First-principles data

DFT (r2SCAN) run on HfTiC2 (R-3m), O substituting for C, 1 in 14 finished: density of electronic states g(E) within roughly 0.4 eV on either side of the Fermi level = 0.147 states/eV per atom
hybrid DFT (HSE06) run on TlSc5Te8 (C2/m) finished: calculated minimum direct energy gap = 1.15 eV
DFT (r2SCAN) run on LaAuSn3 (I4mm) finished: calculated density = 8.48 g cm⁻³, energy relative to competing phases = 145 meV atom⁻¹, cohesive energy (E_coh) = 3.86 eV per atom, density of states at the Fermi level = 0.41 per eV per atom
DFT (r2SCAN) run on NH4NiF3 (I4/mcm) finished: maximum local magnetic moment = 1.69 μB, spontaneous magnetization = 0.00 T, lowest energy among non-FM spin configurations, referenced to FM = -102 meV per magnetic atom
hybrid DFT (HSE06) run on KNaSO4 (P-3m1) finished: net spin moment = 0.00 μB/atom
r²SCAN+D4 run on PoO2 (Fm-3m) finished: volume per atom = 13.4 Å³/atom [experiment: volume = 14.93 Å³/atom (diffraction)]
Boltzmann equation in PET-MAD, on a structure that the potential relaxed and DFT didn't run on Li2Ge2S5 (Cmc21), temperature: 300 finished: off-diagonal fraction κ_OD/κ_L at 300 K (phonon Boltzmann transport, MLFF) = 4 %, four-phonon scattering rate normalized to the total rate for heat-carrying phonons at 300 K (BTE with MLP force constants) = 9 %, mean free path above which phonons carry half of the heat at 300 K (Boltzmann transport, machine-learned potential) = 50.4 nm
DFT (r2SCAN) run on BaZnSiO4 (I-4) (remark: without LO-TO splitting) finished: top zone-centre optical mode = 895 cm⁻¹
PET-OMat-S (machine-learned potential) run on LaAuSn (P63mc) finished: formation enthalpy = -0.88 eV per atom
r²SCAN with independent particles and G0W0's gap, where absorption reaches 1 per μm run on Tc5ZnGa3Si6 (C2), gap: G0W0, wavelength: 589, thickness: 500 (remark: by direct transitions alone, 0.16 eV above the indirect gap) finished: E(α = 1 μm⁻¹) = 0.89 eV
r²SCAN+rVV10 run on TlScS2 (P-3m1) finished: net spin moment = 0.00 μB/atom
rVV10 run on InGa2As3 (100) surface (I-4m2), 6.2 Å thick finished: surface energy per unit area = 0.70 J/m²
DFT (r2SCAN) run on Rb2InSn3O8 (R-3m) finished: net spin moment = 0.00 μB/atom
DFT (r2SCAN) run on Co3ZnH (Pm-3m) finished: net spin moment = 0.83 μB/atom
DFT (PBEsol) run on Ru3Pd (Pm-3m) finished: polycrystalline P-wave velocity = 6.615 km/s, polycrystalline transverse sound velocity = 3.771 km/s, Debye temperature derived from elastic moduli = 523.0 K
r²SCAN+rVV10 run on CuBr (Cmcm) finished: calculated density = 5.11 g cm⁻³, energy relative to competing phases = 71 meV atom⁻¹, cohesive energy (E_coh) = 3.09 eV per atom [experiment: CuBr (F-43m): cohesive energy = 132.8 kcal/mol; CuBr (γ, F-43m): density = 5.26 g/cm³ (X-ray density)]
DFT (PBE) run on NbB6 (Pm-3m) finished: formation enthalpy = 0.38 eV per atom
DFT (PBEsol) run on dhcp Ag, at 2.5 GPa finished: ρ(300 K) = 1.7 μΩ·cm [experiment: Ag (Fm-3m) at ambient pressure: resistivity = 1.59 μΩ cm (bulk)]
hybrid DFT (HSE06) run on KCaF3 (Cmcm) finished: calculated E_g = 9.02 eV [experiment: KCaF3 (Pnma): band gap = 10.86 eV]
DFT (PBEsol) run on IrCu2 (I4/mmm) (remark: without LO-TO splitting) finished: top zone-centre optical mode = 244 cm⁻¹
r²SCAN+rVV10 run on Cs2PbSnTe4 (I-42m) finished: volume per atom = 40.8 Å³/atom
DFT (r2SCAN) run on NaAu2Si2 (I4/mmm) finished: net spin moment = 0.00 μB/atom
r²SCAN+rVV10 run on AgZn2InS4 (Pc), species: H2O, start: crystal finished: energy released on H2O uptake = 0.71 eV per molecule, first-step H2O uptake by mass = 0.0 %
DFT (r2SCAN) run on Li3CuTiSe4 (P-42m), temperature: 600, doping: 21 finished: conductivity mass for n-type doping of 10²¹ cm⁻³ at 600 K = 2.29 m0, N_v*K* (n-type, n = 10²¹ cm⁻³, T = 600 K) = 1.0, maximum n-type power factor along the best axis at 600 K (τ = 10 fs) = 22.7 μW/(cm K²), inertial (conductivity) effective mass at 10²¹ holes/cm³ and 600 K = 2.33 m0, Fermi surface complexity factor at a hole concentration of 10²¹ cm⁻³ and 600 K = 1.2, p-type PF_max (best axis, 600 K, τ = 10 fs) = 30.9 μW/(cm K²)
DFT (r2SCAN) run on Eu2RhPd (Amm2) finished: calculated density = 9.02 g cm⁻³, energy relative to competing phases = 63 meV atom⁻¹, cohesive energy (E_coh) = 3.99 eV per atom, density of states at the Fermi level = 1.88 per eV per atom
hybrid DFT (HSE06) run on TlBiO2 (P21/m) finished: calculated E_g = 2.67 eV
PET-OMat-S (machine-learned potential) run on tetragonal GeO2, +1.5% uniaxial strain parallel to [110] finished: lowest zone-centre optic mode frequency (negative when imaginary) = 117.4 cm⁻¹
PBEsol+DMFT at 600 K with a fixed double counting, paramagnetic run on Mn3O5 (P2/c), double counting: fixed, kelvin: 600 finished: DMFT gap in the paramagnetic phase = 0.0 eV, largest long-lived local moment along one axis in paramagnetic DMFT = 3.8 μB, largest single-axis instantaneous local moment from dynamical mean-field theory = 3.97 μB
r²SCAN+rVV10 run on SbTeI (C2/m) finished: net spin moment = 0.00 μB/atom
LAK run on ceria (CeO2) (Fm-3m), +2% uniaxial deformation along [111], cell otherwise fixed (remark: doubtful) finished: harmonic mean of the directional hole effective masses = 1.542 m0
DFT (PBEsol) run on PtSeTe (P3m1), bromine dopant on a selenium site (Br_Se), 1/9 substitution finished: density of electronic states g(E) within roughly 0.4 eV on either side of the Fermi level = 0.352 states/eV per atom
r²SCAN+rVV10 run on GdTh2OsSb2 (P63/mmc) finished: volume per atom = 28.9 Å³/atom